Calculated properties

1. O12PuTb6 in R-3: HSE06 (remark: 4f levels left out) calculated band gap 2.72 eV
2. Ti4Zn2CN in P-3m1: r2SCAN λ at the reflectance dip 550 nm, reflectance at the dip 43 %
3. AgAuS2 in C2/m: r2SCAN V/N 21.1 Å³ per atom
4. TiP-type PZr: r2SCAN (remark: metallic, and in good metals electrons carry most of the heat) electronic contribution to the thermal conductivity at room temperature (Wiedemann–Franz law) 25 W/(m·K), B/G ratio 1.65, longitudinal wave speed cL 6.89 km/s, S-wave velocity VS 3.98 km/s, mean sound speed 4.42 km/s, Debye temperature 496 K, minimum lattice thermal conductivity 1.2 W/(m·K)
5. NaGaO2 in Pna21, Ga vacancy: r2SCAN with HSE06 band edges (remark: further charges may be stable) E(0/2-) - E_VBM 3.09 eV, E_CBM - E(0/2-) 1.57 eV, E(2-/3-) - E_VBM 4.00 eV, E_CBM - E(2-/3-) 0.66 eV
6. OSe2SrV in C2/m: HSE06 calculated band gap 0.00 eV
7. Sc2Ni2BiSb in Pm: r2SCAN electron effective mass m* 0.75 m_0
8. CaCs2STe in Ima2: r2SCAN hole effective mass mh* harmonically averaged over directions 1.181 m_0, highest phonon frequency at q = 0 for the cell used in the calculation 289.8 cm-1
9. AlN4Y3 in R-3m: r2SCAN crystallographic density Dx 5.564 g/cc, mean NN distance 2.334 angstrom, lattice parameter along the a axis 3.343 angstrom, c-axis lattice parameter 32.36 angstrom, ⟨dNN⟩ (Y site, 6-fold coordination) 2.401 angstrom
10. CaPdF4 in I4/mcm: r2SCAN+SOC (remark: The undoped crystal's own electrons and holes change the coefficient by 10 μV/K or more up to 10¹⁹ per cm³ at 900 K, and the second set's often at heavier doping and lower temperature too. Those values, of which some even have their sign reversed, hang on the gap, and on giving electrons and holes the same relaxation time. r2SCAN usually makes a gap too narrow. HSE06 gives these bands a gap of 3.42 eV; The holes are so heavy that they may hop rather than move in bands, which the calculation assumes) intrinsic electron or hole concentration at 900 K 3.1e+17 per cm³
11. BaO6SrTi2 in Fm-3m, geometry: r2SCAN: CAM-B3LYP calculated smallest direct gap 6.34 eV; vs experiment: BaO6SrTi2 (alloy, Pm-3m): smallest direct gap 3.96 eV (film, optical transmittance)
12. AlIn3La2 in Fmmm: r2SCAN product of resistivity and electron mean free path along the least favourable axis 25.8 ×10⁻¹⁶ Ω m²
13. HfSeTe in P3m1: r2SCAN+rVV10 partial DOS of Hf 5d states at EF per eV and Hf atom 0.062, partial DOS of Te 5s states at EF per eV and Te atom 0.001, partial DOS of Te 5p states at EF per eV and Te atom 0.014, partial DOS of Se 4p states at EF per eV and Se atom 0.015
14. Lu3P6YZr2 in Amm2, under biaxial strain of +1.5% in the (010) plane: PBEsol lowest zone-centre optic mode frequency (negative when imaginary) 78.17 cm-1
15. Ag2MoPtTe6 in P3: r2SCAN+rVV10 formation energy from the elements -0.20 eV atom⁻¹
16. Cu5GaSe6 in Fmm2: r2SCAN product of resistivity and electron mean free path along the least favourable axis 25.9 ×10⁻¹⁶ Ω m²